r2SCAN predicts that Zr$_6$NbRh$_5$ (Immm) has an average net Bader charge per Zr atom of 1.43 e, an average net Bader charge per Nb atom of -0.53 e and an average net Bader charge per Rh atom of -1.61 e.

PBEsol gives LaPtIn$_3$ (I4mm) a softest optical mode frequency at q = 0 (negative if unstable) of 30.25 cm⁻¹.

r2SCAN+rVV10 gives C$_{12}$H$_{28}$Cd$_3$N$_{30}$O$_2$ (C2) a linear pressure coefficient of E$_g$ of 11.5 meV/GPa, a calculated volume deformation potential of the band gap a$_V$ of -0.35 eV, a calculated direct-gap volume deformation potential a$_V$ of -0.67 eV and a bulk modulus of 30.6 GPa.

HSE06 gives Ta3Nb8SbO28F4 (Cmmm) a calculated band-gap energy of 3.4 eV.

PBEsol predicts that BaSrTi2O6 (P4mm) (+0.8% biaxial strain in the (001) plane) has an E(ε) − E(0) of 1.451 meV/atom and an average in-plane stress (tensile positive) of 2.588 GPa.

HSE06 predicts that struvite-type TlMgAsO$_4$·6H$_2$O has an ion-clamped dielectric constant of 2.54, an index of refraction of 1.59, a double refraction of 0.009, a reflectance R (hν < E$_g$) of 0.052 and a clamped-ion polarisability of 19.4 Å³ per formula unit.

r2SCAN predicts that Hf2TiN4 (R-3m) has a magnetic moment of 0.0 Bohr magnetons per atom.

HSE06 predicts that a neutral vacant Ti site (VTi) (6-fold site) in Ti$_6$AuAs$_2$ (P31m) (27-atom cell) has a DOS within ~0.4 eV of E$_F$ of 0.580 states/eV per atom.

r2SCAN+rVV10 gives a neutral vacant Sn site (VSn) in HfSnS$_3$ (Pnma) (Sn-rich) a formation enthalpy of 2.6 eV.

HSE06 gives Tl$_2$Te$_3$ (C2/c) a calculated band-gap energy of 1.1 eV. Measurements on Tl2Te3 (C2/c) find a band gap of 0.68 eV.

r2SCAN+U gives Sr$_3$FeGe$_2$O$_9$ (P$\bar{3}$m1) a magnetic moment of 0.3 Bohr magnetons per atom.

r2SCAN gives BiTa$_7$O$_{19}$ (P$\bar{6}$c2) a ΔE(VB1–VB2) of 0.00 eV.

r2SCAN predicts that CaFe6Ga6 (Immm) has a volume of 14 Å³ per atom.

r2SCAN with HSE06 band edges predicts that Se-site F (FSe) in ZnBeSe$_2$ (I$\bar{4}$2d) (in the growth that favours it most) has a formation energy at the VBM for charge state +1 of 0.43 eV, a formation energy at the VBM for charge state 0 of 2.75 eV, a formation energy at the VBM for charge state -1 of 4.40 eV, a formation energy at the VBM for charge state -2 of 8.37 eV and a formation energy at the VBM for charge state -3 of 11.96 eV.

r2SCAN predicts that Zr2InN (P63/mmc) (at 600 K) (remark: metallic, and in good metals electrons carry most of the heat; by r2SCAN, their part is 23 W/(m K) at 300 K; the lattice part leaves out scattering by electrons, so may be too high) has a κ$_L$,a of 7.2 W/m·K, a lattice thermal conductivity along [010] of 7.2 W/m·K and a c-axis lattice thermal conductivity of 3.4 W/m·K.

r2SCAN+rVV10 predicts that VTe$_4$ (P4/mcc) has a magnetic moment of 0.0 Bohr magnetons per atom.

r2SCAN predicts that GaOsO$_4$ (Cmmm) has a ρ of 8.65 g cm⁻³, a formation energy ΔE$_{cp}$ relative to the most competing phases of 49 meV/atom and a crystal binding energy relative to isolated atoms of 5.18 eV atom⁻¹.

QSGW with the vertex predicts that CaH$_2$P$_2$O$_7$ (C2/c) has an E$_g$ (QSGW with vertex corrections) of 10.64 eV and a minimum vertical gap E$_g$,dir at the vertex-corrected QSGW level of 10.66 eV.

r2SCAN+rVV10 gives Pt3Sn(111) on ZrO2(101) (tetragonal zirconia structure) (remark: this method failed a lab check: a work of adhesion's change between two substrates) a work of separation (WoS) of 0.91 J/m^2, a work of adhesion (capped at twice the metal surface energy) of 0.91 J/m^2 and a Young's contact angle of 118 deg.

r2SCAN with HSE06 band edges gives O-site Cl (ClO) in M-type HoTaO$_4$ (site 8f at 0.16 0.29 0.66) (remark: further charges may be stable) a 0–0 transition energy for hole capture starting from charge state 0 of 4.23 eV, a reorganisation energy λ for hole capture by a centre of charge 0 of 1.06 eV, an average phonon energy ⟨ħω⟩ for hole trapping at a defect of charge 0 of 65 meV, a lower bound on the Huang–Rhys factor S for hole capture in charge state 0 of 16.3, a classical energy barrier for hole capture by multiphonon emission at charge 0 of 2.38 eV and an E$_{em}$ (radiative h⁺ capture, initial charge 0) of 3.17 eV.

r2SCAN gives V2MnIr (F-43m) a bulk modulus B of 195 GPa.

r2SCAN with HSE06 band edges gives Zr vacancy in Y4Zr3O12 (P-1) (site 2i at 0.15 0.6 0.33) a charge-state transition level (4+/3+) referenced to the VBM of 0.60 eV, a charge-state transition level (4+/3+) under the CBM of 5.22 eV, a charge-state transition level (+/0) referenced to the VBM of 1.53 eV, a charge-state transition level (+/0) under the CBM of 4.29 eV, a charge-state transition level (0/−) referenced to the VBM of 1.99 eV and a charge-state transition level (0/−) under the CBM of 3.84 eV.

HSE06 predicts that TeF$_4$(103) surface (P2$_1$2$_1$2$_1$) (terminated by a half layer of F, with F (out of TeF$_3$), a half layer of Te$_2$F$_2$, TeF$_2$ (out of TeF$_3$), 2 F, 2 F, a half layer of F and 2 F beneath, from the bulk band edges) has a surface electron affinity (EA) of 3.3 eV.

r2SCAN+rVV10 predicts that K$_3$TlBr$_4$ (I4/mmm) has an electric field gradient (EFG) V$_{zz}$ at thallium nuclei of 2.30 ×10²¹ V/m² and an EFG asymmetry parameter η at the Tl site of 0.00.

r2SCAN+rVV10 gives zinc-blende InBi a volume of 38 Å³ per atom. In the lab, InBi (P4/nmm) shows a volume of 29.88 Å³/atom (diffraction).

r2SCAN predicts that Rb$_2$Ca$_2$(SO$_4$)$_3$ (P2$_1$3) has an average volume of rubidium atoms by Bader partitioning of 27.2 Å^3, an average volume of calcium atoms by Bader partitioning of 11.9 Å^3, an average volume of sulfur atoms by Bader partitioning of 3.4 Å^3 and an average volume of oxygen atoms by Bader partitioning of 17.4 Å^3.

r2SCAN+rVV10 predicts that cubic ZrIr$_3$(111) on a trigonal Ba$_5$Ta$_4$O$_{15}$(0001) substrate has a smallest cross-interface atomic separation of 2.25 Å and an interfacial dipole shift of 3.09 eV.

r2SCAN predicts that the MoIr/SiGe(110) interface has an energy per unit interface area of 0.51 J/m^2.

r2SCAN gives L10 PdCu (P4/mmm) an E$_{form}$ of -0.1 eV atom⁻¹. In the lab, PdCu (Pm-3m) shows a formation enthalpy of -25.3 kJ/mol, or -0.131 eV/atom.

r2SCAN+rVV10 with HSE06 band edges gives Te-site N (NTe) in Mg$_3$TeSe$_2$ (Cc) (remark: further charges may be stable) an emission linewidth at 300 K for electron capture by the 0 charge state of 0.40 eV.

r2SCAN+rVV10 predicts that C7H7I2N (Pbcn) has a formation energy relative to the convex hull of 255 meV/atom, a crystal binding energy relative to isolated atoms of 4.57 eV atom⁻¹, a ρ of 2.71 g cm⁻³ and a DFT+SOC formation energy of 0.021 eV atom⁻¹.

HSE06 gives BaNiGe$_2$(11$\bar{2}$0) surface (R$\bar{3}$m) (4.1 Å film) (remark: doubtful: it includes the strain energy of another functional's geometry) a specific surface energy of 0.7 J/m^2.